First-principles data

When Ba2AuSn2 (space group C2/m) is calculated with DFT (r2SCAN), the elastic constant C46 is -2.2 GPa.
When HfTi6Mn2 (space group C2/m) is calculated with DFT (r2SCAN), the Re(ε) at 633 nm is 9.0 and the absorptive part ε2 of the complex permittivity for 633 nm light is 28.
We ran vdW-DF3-opt2 on orthorhombic perovskite samarium orthoferrite (remark: 4f moments left out) and found that its spin moment per Fe atom is 3.49 μB. Measurements on it find an ordered moment of 3.692 μB (single crystal, for Fe, single-crystal neutron diffraction at 300 K).
When Y6Bi3SbSe2 (space group C2/m, No. 12) is calculated with r2SCAN+rVV10, the optical absorption per unit volume of a small spherical particle in water between 400 and 700 nm is 12 μm²/μm³ and the optical absorption per unit volume of a small spherical particle in water between 700 and 1350 nm is 8.7 μm²/μm³.
We ran hybrid DFT (HSE06) on MgRhF6 (space group P312, No. 149) and found that its maximum magnitude of the atomic-sphere moment μ(Rh) is 0.62 μB.
When CrVO4 (space group C2/m) is calculated with r2SCAN+U, the energy above the ground-state hull is 31 meV per atom and the volumetric mass density is 4.08 g/cc.
When Ba2UNiO6 (space group Fm-3m, No. 225) is calculated with PBEsol+U, the mean atomic volume is 14.1 Å3/atom.
When C6FI2N3O6 (space group C2, No. 5) is calculated with r2SCAN+D3(BJ), the mean atomic volume is 16.2 Å3/atom.
We ran HSE06+D3 on Li5Mg2Bi2Sb (space group R3m, No. 160) and found that its calculated Eg (direct) is 1.01 eV, its volumetric mass density is 5.44 g/cc and its energy relative to competing phases is 47 meV per atom.
When Ga4P2AsSb (space group P3m1) is calculated with SG4, the mean atomic volume is 22.6 Å3/atom.
We ran r2SCAN+rVV10 on MAX-phase Ti2AlN(10-10) deposited on B2 TiTc(110) and found that its ideal work of separation (W_sep) is 2.85 J/m², its d_min (film–substrate) is 2.28 Å and its Φ(Ti2AlN) − Φ(TiTc) is -0.60 eV.
We ran DFT (r2SCAN) on Y5Si2Se2 (space group Cmce, No. 64) and found that its formation energy is -1.30 eV/atom.
We ran vdW-DF2 on Ba4Zr3Te10 (space group I4/mmm, No. 139) (remark: doubtful: it includes the strain energy of another functional's geometry) and found that its formation energy is -1.20 eV/atom.
We ran DFT (r2SCAN) on Hf4CuSnC2 (space group P-6m2) and found that its plasma energy ħω_p is 3.65 eV, its rms band velocity at the Fermi level is 3.43 ×10⁵ m/s, its resistivity–mean free path product (ρλ) is 14.5 ×10⁻¹⁶ Ω m², its minimum plasma frequency is 2.66 eV, its ωp,max is 4.05 eV and its ρλ along the most favorable axis is 12.3 ×10⁻¹⁶ Ω m².
We ran r2SCAN+rVV10 on Pd(BF4)F (space group P4/n, No. 85) and found that its shear modulus G is 22 GPa and its Young modulus is 57 GPa.
We ran DFT (r2SCAN) on Ta3Mn4Al (space group P4/mmm, No. 123) and found that its optical absorption per unit volume of a small spherical particle in water between 400 and 700 nm is 10 μm²/μm³ and its optical absorption per unit volume of a small spherical particle in water between 700 and 1350 nm is 3.7 μm²/μm³.